BeB2C2 [Pmmn] by r2SCAN meta-GGA → calculated band gap 0.42 eV
Fe7Ga12 [P-1] by r2SCAN meta-GGA → calculated band gap 0.00 eV
Ti3Ru3C4 [P3m1] by HSE06 hybrid DFT → calculated band gap 0.47 eV
A15 V3Pt [Pm-3n], at 3 GPa by r2SCAN meta-GGA → calculated band gap 0.00 eV; vs measured: V3Pt (A15, Pm-3n) at ambient pressure: band gap = 0 eV (a metal, no gap)
C13H9CdN5S5 [P-1] by r2SCAN+rVV10 → calculated band gap 2.45 eV
GeO2 [P1] by r2SCAN meta-GGA → calculated band gap 4.07 eV; vs measured: GeO2 (rutile, P42/mnm): optical gap = 5.35 eV (direct-allowed transition)
Al5InP2As4 [P3m1], +1% uniaxial strain along [1-100] by HSE06 hybrid DFT → calculated band gap 1.42 eV
Rb2CaF2I2 [I4/mmm] by DD-r2SCANH → calculated band gap 6.71 eV
RbAg2VCl8 [P-1] by HSE06 hybrid DFT → calculated band gap 0.66 eV
Li3UO4 [I4/mmm] by PBEsol+U → calculated band gap 3.07 eV
La5Mn2B6 [R-3m] by r2SCAN meta-GGA → calculated band gap 0.00 eV
Y3Al3Cr2O12 [Ia-3d] by HSE06 hybrid DFT → calculated band gap 4.97 eV
Pd2CuZn [P-1] by r2SCAN+SOC → calculated band gap 0.00 eV
MgBeZn4S6 [Cm], +1% uniaxial strain along [100] by HSE06 hybrid DFT → calculated band gap 3.82 eV
Bi4(P2Se6)3 [P-1] by HSE06 hybrid DFT → calculated band gap 2.04 eV
NbV7B8 [C2] by HSE06 hybrid DFT → calculated band gap 0.00 eV
Cu2Ge3O8 [C2/m] by r2SCAN+U → calculated band gap 2.06 eV
pyrite FeS2, at 10 GPa by SCAN → calculated band gap 1.07 eV
Sr5V3O12I [P63/m] by HSE06 hybrid DFT → calculated band gap 3.69 eV
Sn2TeO6 [P-31m] by TASK → calculated band gap 2.62 eV
Ba2TeS [R-3m] by HSE06 hybrid DFT → calculated band gap 2.33 eV
Cs2ZnSnTe4 [I-42m] by HSE06 hybrid DFT → calculated band gap 1.54 eV
Hf3SnO8 [I-42m] by DD-RSH-CAM → calculated band gap 6.75 eV
ZrSi4C5 [I-4] by HSE06 hybrid DFT → calculated band gap 2.64 eV
1T-PdTe2 by optB88-vdW → calculated band gap 0.00 eV; vs measured: band gap = 0 eV (a metal, no gap)
Ga0.867As0.133P [F-43m], random-alloy phase by HSE06 hybrid DFT (remark: The cell didn't keep the structure that is given, since it was strained by 5%, so its values are those of a distorted form) → calculated band gap 0.92 eV
TaVW4 [P4/mmm] by r2SCAN meta-GGA → calculated band gap 0.00 eV
RhSbO4 [Pnc2] by r2SCAN meta-GGA → calculated band gap 1.03 eV
defect chalcopyrite HgGa2Se4 by GLLB-SC → calculated band gap 1.84 eV; vs measured: band gap = 1.95 eV (single crystal, photoelectric measurements)
InC [P-3] by r2SCAN+rVV10 → calculated band gap 0.00 eV
RbLiNpBr6 [P-31c] by r2SCAN+rVV10 → calculated band gap 1.75 eV
Ba4SrO5 [I4/m] by r2SCAN meta-GGA → calculated band gap 2.53 eV